Calculations on NaP3 (R-3m) with LDA yield a theoretical energy band gap of 0.63 eV.
Calculations on Cs2As4O7 (C2, No. 5) with HSE06 yield a theoretical energy band gap of 4.55 eV.
With SCAN, we obtain for 2H-silicon carbide (P63mc, No. 186) (at 20 GPa) a theoretical energy band gap of 2.55 eV. Measurements on SiC (2H, P63mc) at ambient pressure find a band gap of 3.33 eV (indirect).
Calculations on ordered K0.75Na0.25F (R-3m, No. 166) with HSE06 yield a theoretical energy band gap of 8.13 eV.
With r2SCAN, we obtain for the (010) surface of Ta2O5 (Cmmm) (13.0 Å film) a theoretical energy band gap of 1.33 eV. Measurements on bulk Ta2O5 (phase not stated) find a band gap of 3.85 eV (crystalline).
With PBE+SOC, we obtain for cubic cadmium selenide (F-43m, No. 216) a theoretical energy band gap of 0.48 eV. Measurements on it find a band gap of 1.7 eV (sphalerite, 300 K, direct).
With r2SCAN, we obtain for Cs2AuInF6 (Fm-3m, No. 225) a theoretical energy band gap of 1.14 eV.
Calculations on AlBP2 (R3m, No. 160) with HSE06@PBE yield a theoretical energy band gap of 1.18 eV.
Calculations on zinc-blende SiGe (F-43m) with HSEsol yield a theoretical energy band gap of 1.05 eV. Measurements on Si0.5Ge0.5 (alloy, amorphous) find an optical gap of 1.45 eV (film, hydrogenated a-Si,Ge:H, about 50 at.% Ge, glow discharge, Tauc plot).
With GW (G0W0 from PBE), we obtain for CaMg2Sb2 (P-3m1, No. 164) a theoretical energy band gap of 1.46 eV.
Calculations on TlSmS2 (R-3m) with HSE06 (remark: 4f levels left out) yield a theoretical energy band gap of 2.05 eV.
Calculations on ordered LiI0.5Cl0.5 (P3m1, No. 156) with HSE06 yield a theoretical energy band gap of 5.01 eV.
Calculations on cubic cesium silver bismuth chloride (at 4 GPa) with PBEsol yield a theoretical energy band gap of 1.43 eV. In experiments on Cs2AgBiCl6 (cubic double perovskite, Fm-3m) at ambient pressure, the band gap is 2.77 eV (powder, optical absorption).
Calculations on boron thiophosphate (I-4, No. 82) with r2SCAN yield a theoretical energy band gap of 2.64 eV. In experiments on BPS4 (alloy, Ibam), the band gap is 3.3 eV (UV-vis-NIR spectroscopy).
Calculations on lithium tetrahydroberyllate (Pc, No. 7) (start: r²SCAN) with GW (G0W0 from r²SCAN) yield a theoretical energy band gap of 7.30 eV.
Calculations on Li2MgIn (Fm-3m, No. 225) with LDA yield a theoretical energy band gap of 0.00 eV.
Calculations on L12 MgAg3 (-2.4% biaxial strain in the (001) plane, other dimensions held) with WC yield a theoretical energy band gap of 0.00 eV.
With PBE0, we obtain for YScF6 (Fm-3m) a theoretical energy band gap of 10.16 eV.
Calculations on DyIr3B2 (P6/mmm, No. 191) with PBE (remark: 4f levels left out) yield a theoretical energy band gap of 0.00 eV.
With DD-r²SCANH with spin-orbit coupling, we obtain for PbFCl-type calcium fluorobromide a theoretical energy band gap of 8.02 eV.
With HSE06, we obtain for B4 zinc oxide a theoretical energy band gap of 2.51 eV. Experimentally, ZnO (P63mc) has a band gap of 3.35 eV (300 K).
With HSE06, we obtain for Cs7Sn2I8Br3 (P4/mmm) a theoretical energy band gap of 1.12 eV.
Calculations on rubidium cadmium fluoride (R-3, No. 148) with r2SCAN yield a theoretical energy band gap of 4.67 eV.
With r2SCAN, we obtain for Li2MgPb (F-43m, No. 216) a theoretical energy band gap of 0.00 eV.
With r2SCAN, we obtain for HoZn2 (Imma) (remark: 4f levels left out) a theoretical energy band gap of 0.00 eV.
Calculations on Mg(CN)2 (P-43m, No. 215) with HSE06 yield a theoretical energy band gap of 8.05 eV.
Calculations on B1 strontium oxide (at 12 GPa) with PBEsol yield a theoretical energy band gap of 3.04 eV. In experiments on SrO (Fm-3m) at ambient pressure, the band gap is 5.7 eV.
Calculations on antifluorite beryllium carbide with r²SCAN+rVV10 yield a theoretical energy band gap of 1.49 eV.
With HSE06, we obtain for CaCuSb (P63/mmc) a theoretical energy band gap of 0.26 eV.
Calculations on AuAlS3 (Pmma) with HSE06+D3 yield a theoretical energy band gap of 0.96 eV.
Calculations on LuYRh4B4 (F222, No. 22) with r2SCAN yield a theoretical energy band gap of 0.00 eV.
With HSE06, we obtain for Li3NbTe4 (P-43m, No. 215) a theoretical energy band gap of 2.17 eV.